Within r²SCAN+U, rhombohedral TlNi(CO3)2 in R-3 is found to have a formation energy relative to the convex hull of 64 meV atom⁻¹, a mass density of 5.66 g cm⁻³ and a DFT+SOC formation energy of -1.326 eV atom⁻¹.
PtRh2Te6 in P-31m was studied in r²SCAN+rVV10, where its exfoliation energy per unit area equals 42.9 meV/Å^2, its layer exfoliation energy (ΔE_exf) equals 196 meV atom⁻¹, its density of states D(EF) of the free-standing layer equals 0.45 per eV per atom, its monolayer work function equals 5.18 eV and its layer height h from lowest to highest nucleus equals 3.00 angstrom.
Within r²SCAN+rVV10, monoclinic AgSn2Sb2 in C2/m is found to have an electronic density of states at the Fermi level N(EF) of 0.33 per eV per atom.
monoclinic Ba4RhBi in C2/c was studied in r2SCAN, where its net μ_spin (SOC) equals 0.26 μB per formula unit.
Within r²SCAN+rVV10, La4N2Te3 in Pnma (at 600 K) is found to have a κL along a in a single 100 nm grain of 0.58 W/m-K, an intragranular κ_lat along the b axis (grain size 100 nm) of 1.1 W/m-K and a c-axis lattice thermal conductivity of a single 100 nm grain of 0.63 W/m-K.
Within r2SCAN, Na3Mn2USe6 in C2/m is found to have an electron band mass of 2.80 m₀.
Within r²SCAN+rVV10 with HSE06 band edges, the rhombohedral Pt3Te4(0001)/orthorhombic YF3(101) interface (remark: this method failed a lab check: a barrier's change between two metals on one substrate) is found to have an Ec − EF at the interface of 4.45 eV and an EF − Ev at the interface of 5.87 eV.
CrCu3 in I4/mmm (on the lattice of CrAu3) was studied in PBEsol, where its density of states within about 0.4 eV of the Fermi energy equals 0.420 states/eV per atom, its maximum local spin moment equals 3.595 μB, its magnetocrystalline anisotropy K per atom (K > 0 for an easy axis) equals -0.015 meV atom⁻¹, its volumetric magnetocrystalline anisotropy Kmc (positive for easy axis, negative for easy plane) equals -0.143 MJ/m³ and its μ_orb of the most magnetic element equals -0.020 μB.
Within r2SCAN, the HfSi2/3C-SiC(100) interface is found to have an areal energy density of the interface of 2.12 J m⁻².
Within r²SCAN+rVV10, a-Ga0.17As0.5Se0.33 (remark: a learned potential made the glass; this method failed its lab check; its conductivities tend to be low) is found to have a thermal conductivity (Allen-Feldman, 300 K) of 0.185 W/m-K and a thermal diffusivity (300 K) of 0.124 mm²/s.
Within r2SCAN, orthorhombic CoPdNi4 in Cmmm (+2.25% isotropic strain within the (001) plane) is found to have a lowest zone-center optical phonon frequency (negative if imaginary) of 134.4 cm^-1.
triclinic C18H12F4I2N2 in P-1 was studied in r²SCAN+rVV10, where its volume per atom equals 11.5 A^3/atom. Experimentally, C18H12F4I2N2 (P-1) has a volume of 12.51 Å³/atom (296 K, diffraction).
Within r2SCAN, hexagonal Sr2Mg6Ag3 in P-62m is found to have an electronic density of states at the Fermi level N(EF) of 0.55 per eV per atom.
Within PBEsol, tetragonal NbPt6Ga in P4/mmm is found to have a mass density of 18.32 g cm⁻³, an average nearest-neighbor distance of 2.761 angstrom, a lattice parameter along the a axis of 3.929 angstrom, a cell parameter along the c axis of 7.829 angstrom and a mean distance between the platinum site and the 12 closest atoms of 2.775 angstrom.
1T-platinum diselenide was studied in HSE06 with spin–orbit coupling, where its intrinsic conductivity normalised by the relaxation time τ at 300 K equals 1.8 ×10¹⁸ per Ω m s, its intrinsic conductivity normalised by the relaxation time τ at 600 K equals 5.1 ×10¹⁸ per Ω m s and its intrinsic conductivity normalised by the relaxation time τ at 900 K equals 11 ×10¹⁸ per Ω m s.
Within r2SCAN, rhombohedral Ba4Nb2WO12 in R3m is found to have a shortest W–O bond length of 1.81 angstrom, a shortest Nb–O bond length of 1.85 angstrom and a shortest Ba–O bond length of 2.73 angstrom.
tetragonal CuGaCrO4 in P4_122 was studied in r²SCAN+U shifted to the HSE06 gap, where its long-wavelength limit of the optical refractive index n∞ equals 2.04, its ε∞ equals 4.15, its RI at 589 nm equals 2.09, its double refraction at long wavelengths equals 0.130, its birefringence at a wavelength of 589 nm equals 0.157 and its constringence equals 26.
Within r2SCAN, orthorhombic Sr2ZnO3 in Pnma is found to have a r.m.s. amplitude of vibration of strontium parallel to the a axis at 298 K of 0.082 angstrom, a root-mean-square displacement of strontium atoms along b at 298 K of 0.073 angstrom, a √⟨u_c²⟩ of Sr at 298 K of 0.080 angstrom, a r.m.s. amplitude of vibration of zinc parallel to the a axis at 298 K of 0.074 angstrom, a root-mean-square displacement of zinc atoms along b at 298 K of 0.079 angstrom and a √⟨u_c²⟩ of Zn at 298 K of 0.083 angstrom.
C6H18MgN4O12S2 in P-1 was studied in r²SCAN with spin–orbit coupling, where its valence-band spin-splitting energy equals 0.00 meV, its coefficient α of the SOC-induced valence-band spin splitting equals 0.00 eV Å, its spin-splitting energy ΔE (CB) equals 0.00 meV and its conduction-band spin-splitting constant α equals 0.00 eV Å.
rhombohedral Li4Ti3S8 in R-3m was studied in r2SCAN, where its energy offset between the first and second valence bands equals 0.00 eV.
Within r²SCAN and r²SCAN+rVV10, Mg3ZnTe4 in P-43m is found to have a highest linear electro-optical (Pockels) coefficient of 2.16 pm/V, a maximum n³r of 28.4 pm/V, a maximum n³r/ε with ε along the applied field of 3.56 pm/V and an optical refractive index of 2.36.
Within r²SCAN+rVV10, tetragonal GdAg8CuHg14B8Se32 in P-4 (remark: the magnetic order is undecided) is found to have a net spin moment of 0.11 μ_B/atom.
orthorhombic ordered Cs0.6Li0.4Cl in Imm2 (with the lattice vectors of Cs3Li2Br5) was studied in optB88-vdW, where its calculated bandgap equals 4.43 eV.
Cs3GdSb2O6 in P-3m1 was studied in r2SCAN, where its electron band mass equals 1.70 m₀.
Within r2SCAN, orthorhombic silver indium selenide (AgInSe2) in Pmn2_1 is found to have a volume per atom of 28.4 A^3/atom. In the lab, AgInSe2 (I-42d) shows a volume of 27.27 Å³/atom (diffraction).
trigonal Sm2O2Se(01-11)/sulvanite-type Cu3VSe4(100) was studied in r²SCAN+rVV10 with HSE06 band edges (remark: 4f levels left out), where its VBO (Sm2O2Se − Cu3VSe4) equals -0.13 eV and its CBO (Sm2O2Se − Cu3VSe4) equals 1.15 eV.
Within r²SCAN with spin–orbit coupling, diindium pentatelluride(I) (remark: The undoped crystal's own electrons and holes change the coefficient by 10 μV/K or more up to 10¹⁸ per cm³ at 900 K, and the second set's often at heavier doping and lower temperature too. Those values hang on the gap, and on giving electrons and holes the same relaxation time. r2SCAN usually makes a gap too narrow. HSE06 gives these bands a gap of 1.22 eV) is found to have a σ/τ in the direction of maximum conductivity at zero doping and T = 600 K of 0.0014 ×10¹⁸ per Ω m s, a σ/τ in the direction of maximum conductivity at zero doping and T = 900 K of 0.055 ×10¹⁸ per Ω m s, a σ/τ (no doping, second principal direction, T = 600 K) of 0.00057 ×10¹⁸ per Ω m s, a σ/τ (no doping, second principal direction, T = 900 K) of 0.021 ×10¹⁸ per Ω m s, an undoped electrical conductivity over relaxation time along the third principal axis at 600 K of 0.00025 ×10¹⁸ per Ω m s and an undoped electrical conductivity over relaxation time along the third principal axis at 900 K of 0.010 ×10¹⁸ per Ω m s.
Within LDA, VPbO2 in R-3m (spins parallel) is found to have a net spin moment of 0.43 μ_B/atom.
Within HSE06, HfPt5Ge in P4/mmm is found to have a calculated band gap with SOC of 0.00 eV.
Within r²SCAN+rVV10, rhombohedral GST124 is found to have a bulk modulus B of 34 GPa.
Zr3GeO8 in Pmmm was studied in HSE06, where its calculated smallest valence-to-conduction band gap at the same k-point equals 3.098 eV, its hole eff. mass (directional harmonic avg.) equals 1.956 m₀, its shear modulus (VRH average) equals 101.7 GPa, its Hill-averaged Young's modulus equals 264.4 GPa, its ν (Hill average) equals 0.300 and its vL (polycrystal) equals 8.050 km s⁻¹.
Within r2SCAN, trigonal Sr2RuGa6 in P-3m1 is found to have a real part of the dielectric function at 633 nm of -11 and an imaginary part of the dielectric constant at a wavelength of 633 nm of 20.